Task: estimate the r2SCAN+U result for Sc3VO6 in No. 148.
Answer: direction-averaged coefficient of linear thermal expansion (CLTE) at room temperature 7.0 10⁻⁶/K, mean CLTE, 300 K to 1000 K 8.5 10⁻⁶/K, αL (full QHA, 300 K) 7.2 10⁻⁶/K, Grüneisen parameter γ at room temperature 1.41, (∂P/∂T)_V at room temperature 3.8 MPa/K and ΔVZP/V_static 0.74 % of volume

Q: What does r2SCAN give for D011 nickel trialuminide?
A: The direction-averaged coefficient of linear thermal expansion (CLTE) at room temperature is 11.3 10⁻⁶/K, the mean CLTE, 300 K to 1000 K is 12.5 10⁻⁶/K, the αL (full QHA, 300 K) is 11.9 10⁻⁶/K, the electronic contribution to the thermal expansion coefficient is 0.1 10⁻⁶/K, the Grüneisen parameter γ at room temperature is 1.62 and the (∂P/∂T)_V at room temperature is 4.1 MPa/K.

Experimentally, ZnSiO3 (C2/c) has a volume of 11.05 Å³/atom (diffraction). Experimentally, ZnSiO3 (amorphous) has a density of 3.86 g/cm³ (glass).
Task: estimate the r2SCAN result for monoclinic zinc metasilicate pyroxene.
Answer: direction-averaged coefficient of linear thermal expansion (CLTE) at room temperature 12.3 10⁻⁶/K, Grüneisen parameter γ at room temperature 0.93, (∂P/∂T)_V at room temperature 2.3 MPa/K, ΔVZP/V_static 0.72 % of volume, equilibrium volume at room temperature 11.26 Å³/atom and mass density at room temperature 4.17 g/cm^3

Task: estimate the r2SCAN+rVV10 result for Ta2Se in P4/nmm.
Answer: direction-averaged coefficient of linear thermal expansion (CLTE) at room temperature 10.8 10⁻⁶/K, αL (full QHA, 300 K) 11.9 10⁻⁶/K, electronic contribution to the thermal expansion coefficient 0.4 10⁻⁶/K, Grüneisen parameter γ at room temperature 0.93, (∂P/∂T)_V at room temperature 2.0 MPa/K and ΔVZP/V_static 0.32 % of volume

Task: estimate the r2SCAN result for Nb7B6C3 in No. 65.
Answer: direction-averaged coefficient of linear thermal expansion (CLTE) at room temperature 5.7 10⁻⁶/K, mean CLTE, 300 K to 1000 K 7.1 10⁻⁶/K, αL (full QHA, 300 K) 5.9 10⁻⁶/K, Grüneisen parameter γ at room temperature 1.78, (∂P/∂T)_V at room temperature 4.9 MPa/K and ΔVZP/V_static 0.66 % of volume

When V2O5 (Pmmn) is measured, the linear thermal expansion coefficient is 17.2 10⁻⁶/K (303 to 902 K, X-ray powder diffraction).
Task: estimate the r2SCAN result for B-vanadium pentoxide.
Answer: direction-averaged coefficient of linear thermal expansion (CLTE) at room temperature 8.3 10⁻⁶/K, mean CLTE, 300 K to 1000 K 9.4 10⁻⁶/K, αL (full QHA, 300 K) 8.7 10⁻⁶/K, Grüneisen parameter γ at room temperature 1.03, (∂P/∂T)_V at room temperature 2.9 MPa/K and ΔVZP/V_static 0.66 % of volume

Q: What does r2SCAN give for Fe2Al3Si in Fd-3m?
A: The direction-averaged coefficient of linear thermal expansion (CLTE) at room temperature is 11.1 10⁻⁶/K, the mean CLTE, 300 K to 1000 K is 12.0 10⁻⁶/K, the αL (full QHA, 300 K) is 11.7 10⁻⁶/K, the electronic contribution to the thermal expansion coefficient is -0.2 10⁻⁶/K, the Grüneisen parameter γ at room temperature is 1.52 and the (∂P/∂T)_V at room temperature is 4.3 MPa/K.

Task: estimate the r2SCAN result for Ti7TaC8 in No. 225.
Answer: direction-averaged coefficient of linear thermal expansion (CLTE) at room temperature 5.9 10⁻⁶/K, mean CLTE, 300 K to 1000 K 7.4 10⁻⁶/K, αL (full QHA, 300 K) 6.0 10⁻⁶/K, Grüneisen parameter γ at room temperature 1.67, (∂P/∂T)_V at room temperature 4.7 MPa/K and ΔVZP/V_static 0.72 % of volume